r²SCAN gives CaAl3 (space group P63/mmc) a states at the Fermi level of 0.42 per eV per atom.
r2SCAN+rVV10 predicts that monolayer PtTeS stacked on monolayer phosphorene (remark: unreliable, as it has next to no gap) has a binding energy of 19.28 meV/Å², a spacing of 3.241 Å and an interface dipole of 0.328 eV.
r2SCAN+rVV10 with HSE06 band edges gives the F-43m GaN(110)/P63mc BeO(11-20) interface a valence offset (film less substrate) of 1.95 eV and a conduction offset (film less substrate) of -4.64 eV.
r2SCAN with HSE06 band edges gives a K substitutional on Ba in Sr2BaO3 (space group Immm) (remark: further charges may be stable) an emission width at 300 K (electron capture at charge 0) of 0.49 eV.
r²SCAN gives AlMg2CuSe4 (space group I-42m) a volume of 23.9 Å³/atom.
As measured, NiAl (Pm-3m) has a volume of 11.96 Å³/atom (diffraction). EAM (force field) predicts that NiAl (space group Pmmn) (remark: doubtful: it relaxed to a cell whose proportions differ from the given one's by over 8%) has a volume of 13.9 Å³/atom.
r2SCAN+rVV10 gives C4H9FeN2O2S (space group C2/m) a nearest neighbours (H–C) of 1.09 Å, a nearest neighbours (N–O) of 1.17 Å, a nearest neighbours (C–C) of 1.51 Å, a nearest neighbours (N–Fe) of 1.64 Å and a nearest neighbours (C–S) of 1.88 Å.
r²SCAN gives Ba2RhZn2 (space group C2/m) a states at the Fermi level of 0.65 per eV per atom.
r2SCAN+rVV10 predicts that Zn2Cd2TeSe3 (space group C2) has an isochoric specific heat at 298 K of 0.266 J/(g K).
r²SCAN predicts that Zn11CaSi (space group C2/m) has a plasma frequency of 5.53 eV, a rms Fermi velocity of 9.27 ×10⁵ m/s, a resistivity times mean free path of 16.0 ×10⁻¹⁶ Ω m², a lowest plasma frequency of 4.94 eV, a highest plasma frequency of 6.55 eV and a resistivity times mean free path along best axis of 11.9 ×10⁻¹⁶ Ω m².
r²SCAN predicts that NiEr2As2 (space group P63/mmc) has a bulk modulus of 106 GPa.
r²SCAN predicts that Sn2CuBa (space group Cmcm) has a plasma energy of 4.2 eV, a root mean square Fermi speed of 0.66 ×10⁶ m/s, a states of both spins at Fermi level of 0.42 per eV per atom, an electron phonon coupling lambda of 0.47, a transport electron phonon coupling of 0.48 and a phonon energy below which half of the transport coupling lies of 9.0 meV.
HSE predicts that MnK2S2 (110) (space group Ibam) (outermost layer K, subsurface S, from the bulk band edges) has a surface electron affinity of -0.52 eV.
r²SCAN gives MnNiSn (space group P63/mmc) an energy of formation of -0.18 eV/atom.
r²SCAN gives Ni3ScGe2 (space group P63/mmc) an energy of formation of -0.54 eV/atom.
r²SCAN gives AgSb2O6 (space group C2/m) an energy above hull of 31 meV/atom, a cohesive energy of 3.95 eV/atom, a density of 6.46 g/cm³ and a formation energy with spin-orbit coupling of -1.166 eV/atom.